Computed values

* PbTe in P63/mmc, +1.2% biaxial strain in the (11-20) plane: rev-vdW-DF2 (remark: without LO-TO splitting) highest phonon wavenumber at q = 0 (without LO–TO splitting) 101 cm-1 [experiment: unstrained PbTe (Fm-3m): highest zone-centre phonon 31.69 cm⁻¹ (300 K, zone-centre TO phonon)]
* Y6MnGa2 in P-62m: r2SCAN Y 4d PDOS at E_F (states/eV/Y atom) 0.73, Mn 3d PDOS at E_F (states/eV/Mn atom) 0.50, Ga 4s PDOS at E_F (states/eV/Ga atom) 0.018, Ga 4p PDOS at E_F (states/eV/Ga atom) 0.41
* glassy S66.67Ge33.33: r2SCAN+rVV10 (remark: a learned potential made the glass) average Born effective charge of Ge 2.52 e, average Born effective charge of S -1.26 e
* Y1.5La0.5O3 in Ia-3, random alloy: HSE06 calculated band gap with SOC 5.32 eV, calculated lowest direct bandgap 5.47 eV, calculated bowing constant of the band gap 0.89 eV
* trigonal Al5BN3As3 in P3m1, neutral missing N atom (v_N) (site 1 of 3), cell size N_atoms = 48: HSE06 near-Fermi-level density of states (DOS, window half-width ≈ 0.4 eV) 0.102 states/eV per atom
* tetragonal Ca3Mg in P4/mmm: r2SCAN spectral reflectance R(λ) at 450 nm 52 %, spectral reflectance R(λ) at 550 nm 68 %, spectral reflectance R(λ) at 633 nm 73 %, spectral reflectance R(λ) at 650 nm 73 %
* tetragonal V2In in I4/mmm: r2SCAN theoretical density 7.34 g/cc
* orthorhombic Fr5HCl4 in Immm: r2SCAN+rVV10 shifted to the HSE06 gap lowest photon energy with direct absorption coefficient α_dir ≥ 1 μm⁻¹ 4.20 eV, calculated offset of the absorption onset above the band gap 0.55 eV, lowest photon energy with direct absorption coefficient α_dir ≥ 10 μm⁻¹ 4.55 eV, direct absorption coefficient at 589 nm 0.00 per μm, η_max of an ideal 0.5 μm thick solar cell (direct transitions only) 0.0 %
* monoclinic La3Si3Sb in C2/m: r2SCAN formation energy -0.92 eV/atom
* Sb2F7 in P21/m, Cl on F's site, site 4f at 0.09 0.01 0.78: r2SCAN+rVV10 with HSE06 band edges (remark: further charges may be stable) charge-state transition level (2+/0) referenced to the VBM 1.53 eV, charge-state transition level (2+/0) under the CBM 3.82 eV
* LiAlTe2 in I-42d: HSE06 calculated lowest direct bandgap 3.12 eV, theoretical density 4.00 g/cc, energy relative to competing phases -54 meV atom⁻¹
* stannite-type Cu2ZnGeS4: HSE06 calculated direct gap E_g,dir 1.765 eV [experiment: band gap 2.25 eV (stannite, 300 K, direct)]